According to the Bethe-Salpeter equation (on r2SCAN's bands), LiHgBr3 (Pnma) has a lowest singlet exciton binding energy from the Bethe–Salpeter equation of 0.681 eV, a first bright exciton energy above S1 of 0.000 meV, an energy difference ΔE between the first non-dark singlet state and the lowest singlet state of 0.000 meV, a total oscillator strength per unit volume of the lowest-energy bright exciton of 0.28 per nm³, an oscillator strength f of the lowest-energy bright exciton, maximized over light polarization of 0.8 per nm³ and an energy of the lowest singlet exciton relative to the lowest triplet of 285.5 meV.
According to r2SCAN+rVV10, C₁₈H₃₀O₂₄Zn₃ (C2, #5) has a 11 component of the elastic stiffness tensor in Voigt notation of 55.7 GPa, a 12 component of the elastic stiffness tensor in Voigt notation of 46.9 GPa, a 13 component of the elastic stiffness tensor in Voigt notation of 28.4 GPa, a 22 component of the elastic stiffness tensor in Voigt notation of 118 GPa, a 23 component of the elastic stiffness tensor in Voigt notation of 28.1 GPa and a 33 component of the elastic stiffness tensor in Voigt notation of 44.6 GPa.
According to r2SCAN, Ba2LuPO6 (Fm-3m) (on the lattice of Ba2LuSbO6) has a calculated bandgap of 3.41 eV.
At the r2SCAN level, Rh₂PdInB (rhodium palladium indium boride) (P4/mmm, #123) shows a number of 4d electrons per rhodium atom in filled states of 8.3, a centroid of the occupied Rh 4d PDOS (EF = 0) of -2.55 eV, a number of 4d electrons per palladium atom in filled states of 9.2, a centroid of the occupied Pd 4d PDOS (EF = 0) of -3.63 eV, a number of 5s electrons per indium atom in filled states of 1.1 and a centroid of the occupied In 5s PDOS (EF = 0) of -6.35 eV.
At the r2SCAN+rVV10 with HSE06 band edges level, Zn vacancy in AgZn2AlTe4 (I-42m) (in the growth that favours it most) shows a formation energy ΔEf with the Fermi level at the center of the bandgap of 0.23 eV.
At the PBEsol level, Pr₂Be₂GeO₇ (P4̄2₁m, #113) (remark: not the ground state) shows a V/N of 11.6 Å^3/atom. In the lab, it shows a volume of 11.87 Å³/atom (diffraction).
At the SCAN level, ordered Cd₀.₂₅Zn₀.₂₅Hg₀.₅S₀.₂₅Te₀.₇₅ (Amm2, #38) shows a calculated bandgap of 0.00 eV.
According to r2SCAN, stannite SnMnCu₂S₄ (I4̄2m, #121) has a percentage lattice strain Δa/a at 1% volume dilatation of 0.33 and a percent change in lattice parameter c per 1% change in volume of 0.35.
At the PET-OMat-S (machine-learned potential) level, CuHgBrI (P3m1, #156) shows a lowest optical phonon frequency at Γ (imaginary shown as negative) of 12.80 cm⁻¹.
According to HSE06, the Sn–C complex (Sn_C–Cᵢ) in diamond (C) (remark: Sn_C–C_i(+2) may not be converged; Sn_C–C_i(+1) may not be converged; at or just beyond a band edge in HSE06) has a (2+/+) defect level above the top of the valence band of -0.05 eV and a (2+/+) defect level below the bottom of the conduction band of 5.36 eV.
According to r2SCAN+rVV10, Ac₂Rh₂I (actinium rhodium iodide) (P6̄m2, #187) has a zz component of the Ac electric-field-gradient tensor in its principal axis system of -0.46 ×10²¹ V/m², a ηQ(Ac) of 0.00, a zz component of the I electric-field-gradient tensor in its principal axis system of 7.07 ×10²¹ V/m², a ηQ(I) of 0.00, a modulus of the iodine nuclear quadrupole coupling e²Qq/h of 118 MHz and a highest ν_NQR(I) of 35.3 MHz.
According to r2SCAN+rVV10, RaSe₂F₁₀ (C2/c, #15) has a V/N of 14.4 Å^3/atom.
According to HSE06, As_Ge at the TiGe₂(010)/Ge(001) interface (1.24 x 10^14 cm^-2) (remark: an idealized interface; the same calculation in r2SCAN failed its lab check) has a ΦBn of 0.59 eV and a φB,p of 0.16 eV.
According to r2SCAN, intermetallic Hf₃VPd₄Sn₄ (P4̄3m, #215) has a highest magnetic moment on any atom of 1.92 μ_B, a magnetization of 0.05 T, a magnitude of the spin polarisation P at the Fermi energy of 66 % and a lowest energy among non-FM spin configurations, referenced to FM of 8 meV per magnetic atom.
According to r2SCAN+rVV10, CuCd₂GaTe₄ (copper cadmium gallium telluride) (I4̄2m, #121) has an energy cost of the most favourable interchange of two atoms of different species of 0.08 eV.
According to HSE06, Ca2LaSbO6 (Pc) has an optical dielectric constant of 3.62, an index of refraction of 1.90, a birefringence magnitude of 0.025, a below-bandgap Fresnel reflectance of 0.097 and an electronic polarisability of 15.2 Å³ per formula unit.
At the HSE06 level, Bi3ScS6 (Pnnm) shows a calculated bandgap of 2.31 eV.
According to r2SCAN+rVV10, ordered CuInTe₁.₅S₀.₅ (C2, #5) has a V/N of 27.4 Å^3/atom.
According to PET-MAD-S 1.6 (machine-learned potential), PbSiGe₆ (I4̄, #82) (-1.5% equibiaxial strain in (110)) has a ΔE vs. the undeformed cell of 4.131 meV atom⁻¹ and a ⟨σ∥⟩ (tension positive) of -1.830 GPa.
At the HSE06 level, O-site H (HO) in amorphous zirconium-silicon-oxygen (16.7 at.% Zr, 16.7 at.% Si and 66.7 at.% O) (site-averaged) (remark: this method missed its lab check; a learned potential made the glass; only 1 of 6 sites gave a value) shows an ε_vert(0→-1) − E_VBM of 5.49 eV and a vertical defect level below Ec, charge state 0 to -1 of 0.12 eV.
According to r2SCAN on a learned potential's paths, B vacancy hopping in Ti₃B₄ (titanium boride) (Immm, #71) (path: the easiest that leads in all three directions) has a migration barrier Em for 3D percolation of 6.25 eV.
At the PBEsol level, Ag₂AsS₃ (Imm2, #44) shows a V/N of 21.5 Å^3/atom.
According to r2SCAN, LuCuO3 (Pnma) has a shear modulus of 69.8 GPa, a modulus of elasticity of 182 GPa, a Poisson's ratio σ of 0.30, a density of 8.80 g cm⁻³, a B of 143 GPa and a Ranganathan–Ostoja-Starzewski anisotropy index of 0.57.
At the r2SCAN+rVV10 level, a neutral Cl vacancy in K2PdF3Cl (Amm2) (28-atom cell) shows a M_tot per cell of 1 μ_B and a largest local spin magnetic moment μ_spin of 0.667 μ_B.
According to r2SCAN+rVV10, BaSb₂P (C2/m, #12) has an energy above hull (E_hull) of 100 meV atom⁻¹, an atomization energy per atom of 3.49 eV/atom, a density of 5.35 g cm⁻³ and a ΔEf with SOC of -0.647 eV/atom.
At the r2SCAN with HSE06 band edges level, the F vacancy (VF) in alpha-AlLi₃F₆ (4a (0.03, 0.1, 0.64)) shows a zero-phonon line energy E_ZPL for capture of a hole by the defect with charge 0 of 7.52 eV, a dFC (hole capture, initial charge state 0) of 2.75 eV, an average phonon energy for hole capture in charge state 0 of 59 meV, a lower-bound Huang-Rhys factor for capture of a hole by the defect with charge 0 of 46.7, a classical barrier for nonradiative hole capture in charge state 0 of 2.07 eV and a photoluminescence peak energy for radiative recombination of a valence-band hole with the defect in charge state 0 of 4.77 eV.
According to r2SCAN, intermetallic LaNi₆Al₆ (Immm, #71) has an ε2^inter(3 eV) of 13 and an ε2^inter(5 eV) of 10.
According to r2SCAN+SOC, Rh₃Ag₂Sb (rhodium silver antimonide) (P3̄m1, #164) (+1.2% equibiaxial strain in (0001)) has a calculated bandgap of 0.00 eV.
According to r2SCAN with HSE06 band edges, Zr-site Co (CoZr) in Zr₂ON₂ (P1, #1) (Wyckoff position 1a at (0.53, 0.27, 0.33), chemical potentials most favourable to the defect) has a formation energy (charge +2, Fermi level at VBM) of 3.49 eV, a formation energy (charge +1, Fermi level at VBM) of 3.89 eV, a formation energy (charge 0, Fermi level at VBM) of 4.68 eV, a formation energy (charge -1, Fermi level at VBM) of 5.67 eV, a formation energy (charge -2, Fermi level at VBM) of 7.16 eV and a formation energy (charge -3, Fermi level at VBM) of 9.58 eV.
At the r2SCAN+U level, MnAl₂TiO₆ (manganese aluminum titanium oxide) (R3, #146) (300 K) shows a median free path ℓ of the phonons that carry heat of 65 nm, a median speed of heat-carrying phonons of 4.8 km s⁻¹ and a median relaxation time of heat-carrying phonons of 11 ps.
At the r2SCAN level, intermetallic Sc₃Pt₃Al₂ (P6₃/mcm, #193) shows a ΔHf of -1.17 eV/atom.
At the HSE06 level, CaBiSe₃ (calcium bismuth selenide) (C2/m, #12) (in the unit cell of BaBiSe₃) shows a calculated minimum vertical band gap of 1.679 eV.